Simulation summary

Task: estimate the DFT (PBE) result for cubic niobium monocarbide (NbC) (at 7.5 GPa).
Answer: average linear CTE at 300 K 5.387 ppm/°C, mode-averaged Grüneisen parameter at T = 300 K 1.922, Cp at 300 K 37.44 J/(mol K) and S at 298.15 K 35.00 J/(mol K)
As measured, NbC (Fm-3m) at ambient pressure has a linear thermal expansion coefficient of 6.65 10⁻⁶/K (293 to 1373 K), a heat capacity of 36.8 J/(mol K) (298 K) and a standard entropy of 34.98 J/(mol K) (single crystal, 298 K).

Task: estimate the PET-OMAD-S (machine-learned potential) result for rock-salt LiCl (Fm-3m) (at 7.5 GPa).
Answer: average linear CTE at 300 K 14.96 ppm/°C, mode-averaged Grüneisen parameter at T = 300 K 1.154, Cp at 300 K 44.42 J/(mol K) and S at 298.15 K 47.88 J/(mol K)
When LiCl (Fm-3m) at ambient pressure is measured, the linear thermal expansion coefficient is 43.8 10⁻⁶/K (300 K) and the heat capacity is 47.99 J/(mol K) (298 K). When LiCl (NaCl structure, Fm-3m) at ambient pressure is measured, the Grüneisen parameter is 1.69 (298 K, thermal expansion data). When LiCl (cubic, Fm-3m) at ambient pressure is measured, the standard entropy is 59.3 J/(mol K) (298 K).

Task: estimate the PET-OMAD-S (machine-learned potential) result for rock-salt TiN (Fm-3m).
Answer: average linear CTE at 300 K 5.562 ppm/°C, mode-averaged Grüneisen parameter at T = 300 K 1.446, Cp at 300 K 36.74 J/(mol K) and S at 298.15 K 30.28 J/(mol K)
In experiments on it, the linear thermal expansion coefficient is 9.35 10⁻⁶/K (δ, 293 to 1273 K), the heat capacity is 37.07 J/(mol K) (rock-salt, 298 K) and the standard entropy is 7.24 cal/(mol K) (S(298.15 K) - S(0 K)).

Q: What does DFT (PBEsol) give for Mg8Si3Ge (#221)?
A: The average linear CTE at 300 K is 14.32 ppm/°C, the mode-averaged Grüneisen parameter at T = 300 K is 1.341, the Cp at 300 K is 276.6 J/(mol K) and the S at 298.15 K is 319.7 J/(mol K).

Q: What does PET-OMAD-S (machine-learned potential) give for KF (Fm-3m)?
A: The average linear CTE at 300 K is 38.18 ppm/°C, the mode-averaged Grüneisen parameter at T = 300 K is 1.713, the Cp at 300 K is 50.18 J/(mol K) and the S at 298.15 K is 68.18 J/(mol K).
As measured, KF (Fm-3m) has a linear thermal expansion coefficient of 31.4 10⁻⁶/K (300 K), a Grüneisen parameter of 1.52 (NaCl structure, from thermal data), a heat capacity of 49 J/(mol K) (300 K) and a standard entropy of 66.57 J/(mol K) (298 K).

Q: What does DFT (PBE) give for NaLi3 (#225)?
A: The average linear CTE at 300 K is 45.28 ppm/°C, the mode-averaged Grüneisen parameter at T = 300 K is 1.003, the Cp at 300 K is 98.92 J/(mol K) and the S at 298.15 K is 134.48 J/(mol K).

Task: estimate the PET-OMAD-S (machine-learned potential) result for CaMg3O4 (#221).
Answer: average linear CTE at 300 K 13.93 ppm/°C, mode-averaged Grüneisen parameter at T = 300 K 1.901, Cp at 300 K 163.20 J/(mol K) and S at 298.15 K 140.00 J/(mol K)

Q: What does PET-OMAD-S (machine-learned potential) give for chalcopyrite copper gallium selenide (CuGaSe2)?
A: The average linear CTE at 300 K is 8.129 ppm/°C, the mode-averaged Grüneisen parameter at T = 300 K is 0.892, the Cp at 300 K is 95.24 J/(mol K) and the S at 298.15 K is 147.56 J/(mol K).
Experiment gives it a linear thermal expansion coefficient of 5.2 10⁻⁶/K (along c, 295 K).

Q: What does PET-OMAD-S (machine-learned potential) give for ZnHgS2 (#115)?
A: The average linear CTE at 300 K is 5.655 ppm/°C, the mode-averaged Grüneisen parameter at T = 300 K is 0.658, the Cp at 300 K is 92.48 J/(mol K) and the S at 298.15 K is 145.24 J/(mol K).

Task: estimate the DFT (PBEsol) result for KLiTe (#129).
Answer: average linear CTE at 300 K 28.45 ppm/°C, mode-averaged Grüneisen parameter at T = 300 K 1.351, Cp at 300 K 72.81 J/(mol K) and S at 298.15 K 113.97 J/(mol K)

Task: estimate the DFT (PBEsol) result for zinc-blende indium(III) phosphide (InP) (#216).
Answer: average linear CTE at 300 K 4.327 ppm/°C, mode-averaged Grüneisen parameter at T = 300 K 0.587, Cp at 300 K 45.30 J/(mol K) and S at 298.15 K 64.62 J/(mol K)
As measured, it has a linear thermal expansion coefficient of 4.5 10⁻⁶/K (300 K), a Grüneisen parameter of 0.6 (high-temperature value, thermal expansion), a heat capacity of 45.2 J/(mol K) (zincblende, 300 K, labelled c_v) and a standard entropy of 59.8 J/(mol K) (298 K).

Task: estimate the DFT (PBEsol) result for rock-salt BaSe (Fm-3m).
Answer: average linear CTE at 300 K 13.89 ppm/°C, mode-averaged Grüneisen parameter at T = 300 K 1.463, Cp at 300 K 49.82 J/(mol K) and S at 298.15 K 91.10 J/(mol K)
As measured, BaSe (Fm-3m) has a standard entropy of 91 J/(mol K) (cubic).

Task: estimate the DFT (PBEsol) result for Ba3SrS4 (Pm-3m).
Answer: average linear CTE at 300 K 13.54 ppm/°C, mode-averaged Grüneisen parameter at T = 300 K 1.502, Cp at 300 K 195.20 J/(mol K) and S at 298.15 K 308.72 J/(mol K)

Task: estimate the PET-OMAD-S (machine-learned potential) result for Ti4C3N (#221).
Answer: average linear CTE at 300 K 5.565 ppm/°C, mode-averaged Grüneisen parameter at T = 300 K 1.476, Cp at 300 K 139.92 J/(mol K) and S at 298.15 K 104.00 J/(mol K)

Q: What does DFT (PBEsol) give for cubic barium fluoride (BaF2)?
A: The average linear CTE at 300 K is 17.93 ppm/°C, the mode-averaged Grüneisen parameter at T = 300 K is 1.682, the Cp at 300 K is 71.61 J/(mol K) and the S at 298.15 K is 95.34 J/(mol K).
Experimentally, it has a Grüneisen parameter of 1.806 (fluorite, single crystal, 298 K), a heat capacity of 71.21 J/(mol K) (fluorite, 298 K) and a standard entropy of 23.03 cal/(mol K) (298 K).

Q: What does DFT (PBEsol) give for fcc Ir (Fm-3m) (at 8 GPa)?
A: The average linear CTE at 300 K is 5.410 ppm/°C, the mode-averaged Grüneisen parameter at T = 300 K is 2.380, the Cp at 300 K is 24.67 J/(mol K) and the S at 298.15 K is 34.04 J/(mol K).
In the lab, Ir (Fm-3m) at ambient pressure shows a linear thermal expansion coefficient of 6.8 10⁻⁶/K (293 K), a Grüneisen parameter of 1.97 and a heat capacity of 25.2 J/(mol K) (273 to 373 K, mean over 0-100 C). In the lab, Ir (fcc, Fm-3m) at ambient pressure shows a standard entropy of 36.4 J/(mol K) (298 K).

Q: What does DFT (LDA) give for zinc-blende beryllium selenide (BeSe)?
A: The average linear CTE at 300 K is 6.511 ppm/°C, the mode-averaged Grüneisen parameter at T = 300 K is 0.836, the Cp at 300 K is 39.10 J/(mol K) and the S at 298.15 K is 42.46 J/(mol K).

Task: estimate the PET-OMAD-S (machine-learned potential) result for rock-salt lanthanum monotelluride (LaTe).
Answer: average linear CTE at 300 K 4.930 ppm/°C, mode-averaged Grüneisen parameter at T = 300 K 0.929, Cp at 300 K 49.16 J/(mol K) and S at 298.15 K 99.76 J/(mol K)
In experiments on it, the linear thermal expansion coefficient is 18 10⁻⁶/K (293 to 573 K, X-ray).

Task: estimate the DFT (PBEsol) result for NaCl-type potassium bromide (KBr).
Answer: average linear CTE at 300 K 38.32 ppm/°C, mode-averaged Grüneisen parameter at T = 300 K 1.575, Cp at 300 K 51.68 J/(mol K) and S at 298.15 K 95.58 J/(mol K)
Experiment gives it a linear thermal expansion coefficient of 41.8 10⁻⁶/K (298 K), a Grüneisen parameter of 1.46 (rock-salt, thermodynamic, from thermal expansion, compressibility and specific heat), a heat capacity of 52.3 J/(mol K) (300 K) and a standard entropy of 95.94 J/(mol K) (single crystal, 298.15 K, adiabatic calorimetry).

Q: What does DFT (PBEsol) give for face-centered cubic rhodium metal (Rh)?
A: The average linear CTE at 300 K is 7.719 ppm/°C, the mode-averaged Grüneisen parameter at T = 300 K is 2.294, the Cp at 300 K is 24.70 J/(mol K) and the S at 298.15 K is 30.72 J/(mol K).
As measured, it has a linear thermal expansion coefficient of 8.3 10⁻⁶/K (fcc, 293 to 373 K), a Grüneisen parameter of 2.26 (at normal volume (V/V0 = 1)), a heat capacity of 25 J/(mol K) (298.15 K, evaluated compilation) and a standard entropy of 31.51 J/(mol K) (298 K).

Task: estimate the DFT (PBEsol) result for rock-salt PbTe (Fm-3m).
Answer: average linear CTE at 300 K 18.11 ppm/°C, mode-averaged Grüneisen parameter at T = 300 K 1.993, Cp at 300 K 50.96 J/(mol K) and S at 298.15 K 108.48 J/(mol K)
In the lab, PbTe (Fm-3m) shows a linear thermal expansion coefficient of 19.8 10⁻⁶/K (300 K), a Grüneisen parameter of 2.03 (rocksalt, X-ray diffraction), a heat capacity of 12.08 cal/(mol K) (298 K) and a standard entropy of 110 J/(mol K) (298.15 K, evaluated compilation).

Q: What does PET-OMAD-S (machine-learned potential) give for Ca3MgGe2 (#224)?
A: The average linear CTE at 300 K is 14.16 ppm/°C, the mode-averaged Grüneisen parameter at T = 300 K is 1.104, the Cp at 300 K is 145.32 J/(mol K) and the S at 298.15 K is 219.24 J/(mol K).

Task: estimate the DFT (PBEsol) result for inverse perovskite Sc3InC.
Answer: average linear CTE at 300 K 7.973 ppm/°C, mode-averaged Grüneisen parameter at T = 300 K 1.272, Cp at 300 K 110.25 J/(mol K) and S at 298.15 K 130.95 J/(mol K)

Q: What does DFT (PBEsol) give for metallic lead (Pb) (#225)?
A: The average linear CTE at 300 K is 23.68 ppm/°C, the mode-averaged Grüneisen parameter at T = 300 K is 2.390, the Cp at 300 K is 26.46 J/(mol K) and the S at 298.15 K is 62.20 J/(mol K).
Measurements on it find a linear thermal expansion coefficient of 29 10⁻⁶/K (fcc, 273 to 373 K), a Grüneisen parameter of 2.77 (293 K), a heat capacity of 26.5 J/(mol K) (293 to 373 K) and a standard entropy of 64.81 J/(mol K) (cubic, 298 K).